With DFT-HSE06, we obtain for KZn2GaTe4 (I-42m) a calculated minimum direct band gap of 1.31 eV, a calculated band gap including spin-orbit coupling of 1.04 eV, a mass density of 4.63 g/cc and an E_compound − E_competing phases of 145 meV per atom. Calculations on MoSnMnO6 (P42nm) with DFT-HSE06 yield a calculated minimum direct band gap of 1.76 eV. Calculations on CrK2S3 (C2/c) with r2SCAN+rVV10 yield a calculated minimum direct band gap of 0.51 eV. With DFT-HSE06, we obtain for NpNa5Te4 (Immm) a calculated minimum direct band gap of 2.54 eV. With DFT-HSE06, we obtain for TiGd2O5 (Pnma) a calculated minimum direct band gap of 5.25 eV. Calculations on CsPO2S (P-1) with DFT-HSE06 yield a calculated minimum direct band gap of 5.56 eV and a calculated band gap including spin-orbit coupling of 5.56 eV. Calculations on TlKS4 (P1) with DFT-HSE06 yield a calculated minimum direct band gap of 1.18 eV, a calculated band gap including spin-orbit coupling of 1.03 eV and a calculated lowest direct bandgap including spin-orbit interaction of 1.03 eV. Measurements on AgIO3 (Pca21) find a band gap of 3.4 eV (approximate value). Calculations on β-AgIO3 with DFT-HSE06 yield a calculated minimum direct band gap of 3.90 eV, a calculated band gap including spin-orbit coupling of 3.78 eV and a calculated lowest direct bandgap including spin-orbit interaction of 3.85 eV. With r2SCAN+U, we obtain for UIn2HgI6 (P1) a calculated minimum direct band gap of 0.88 eV and a calculated band gap including spin-orbit coupling of 0.86 eV. With DFT-HSE06, we obtain for NpPaSr2O8 (P2/m) a calculated minimum direct band gap of 2.57 eV, a calculated band gap including spin-orbit coupling of 2.35 eV and a calculated lowest direct bandgap including spin-orbit interaction of 2.36 eV. Calculations on HfCoCuS4 (Imma) with DFT-HSE06 yield a calculated minimum direct band gap of 1.13 eV, a calculated band gap including spin-orbit coupling of 1.10 eV and a calculated lowest direct bandgap including spin-orbit interaction of 1.12 eV. Calculations on Ta4Bi5AgO18 (Pmc21) with DFT-HSE06 yield a calculated minimum direct band gap of 2.90 eV, a calculated band gap including spin-orbit coupling of 2.81 eV, a mass density of 9.20 g/cc and an E_compound − E_competing phases of 34 meV per atom. With DFT-HSE06, we obtain for ScCmCl6 (C2) a calculated minimum direct band gap of 5.16 eV and a calculated band gap including spin-orbit coupling of 4.67 eV. With HSE06+D3, we obtain for SnIn2CdP4 (I-4) a calculated minimum direct band gap of 1.34 eV, a calculated band gap including spin-orbit coupling of 1.31 eV, a mass density of 4.93 g/cc and an E_compound − E_competing phases of 7 meV per atom. With DFT-HSE06, we obtain for UVO3(AsO4)(SeO4) (P-1) a calculated minimum direct band gap of 3.46 eV and a calculated band gap including spin-orbit coupling of 3.28 eV. Calculations on Rb2Co(SeO4)2·6H2O Tutton's salt with DFT-HSE06 yield a calculated minimum direct band gap of 4.67 eV. Calculations on PaNa7O6 (R3) with DFT-HSE06 yield a calculated minimum direct band gap of 4.65 eV, a calculated band gap including spin-orbit coupling of 4.16 eV and a calculated lowest direct bandgap including spin-orbit interaction of 4.39 eV. Calculations on Ca3Fe3As4O16 (P21/c) with r2SCAN+U yield a calculated minimum direct band gap of 2.45 eV. As measured, SnI4O12 (P-1) has a band gap of 3.96 eV. With DFT-HSE06, we obtain for SnI4O12 (P-1) a calculated minimum direct band gap of 4.39 eV, a calculated band gap including spin-orbit coupling of 4.16 eV and a calculated lowest direct bandgap including spin-orbit interaction of 4.35 eV. Calculations on RuLi5O5 (C2/m) with DFT-r2SCAN yield a calculated minimum direct band gap of 1.45 eV. Calculations on RbHTeOF4 (C2/c) with DFT-r2SCAN yield a calculated minimum direct band gap of 5.89 eV and a calculated band gap including spin-orbit coupling of 5.60 eV. With DFT-HSE06, we obtain for V3SI3Br4 (Cm) a calculated minimum direct band gap of 1.48 eV and a calculated band gap including spin-orbit coupling of 1.26 eV. Calculations on Zn2MgS3 (I-4m2) with DFT-HSE06 yield a calculated minimum direct band gap of 3.71 eV. Calculations on La2Te4O11 (C2/c) with DFT-HSE06 yield a calculated minimum direct band gap of 4.87 eV, a calculated band gap including spin-orbit coupling of 4.67 eV and a calculated lowest direct bandgap including spin-orbit interaction of 4.84 eV. With DFT-HSE06, we obtain for RuTlLiCl6 (P312) a calculated minimum direct band gap of 1.51 eV. With DFT-HSE06, we obtain for CeTl3Br6 (P21/c) a calculated minimum direct band gap of 4.38 eV. In the lab, SiO2 (P42/mnm) shows an optical gap of 8.75 eV (single crystal, 290 K, optical absorption threshold). With DFT-HSE06, we obtain for SiO2 (Cc) a calculated minimum direct band gap of 7.56 eV. Calculations on CrGa2InS6 (C2/c) with DFT-r2SCAN yield a calculated minimum direct band gap of 1.36 eV. With r2SCAN+rVV10, we obtain for PuNpK2Br8 (P-1) a calculated minimum direct band gap of 0.76 eV and a calculated band gap including spin-orbit coupling of 0.69 eV. Calculations on pyrochlore Ru2Er2O7 with DFT-HSE06 (remark: 4f levels left out) yield a calculated minimum direct band gap of 1.77 eV. With r2SCAN+U, we obtain for Y2MgNiO6 (P21/m) a calculated minimum direct band gap of 0.61 eV. With DFT-HSE06, we obtain for La2BaSe4 (Cmcm) a calculated minimum direct band gap of 2.16 eV and a calculated band gap including spin-orbit coupling of 1.92 eV.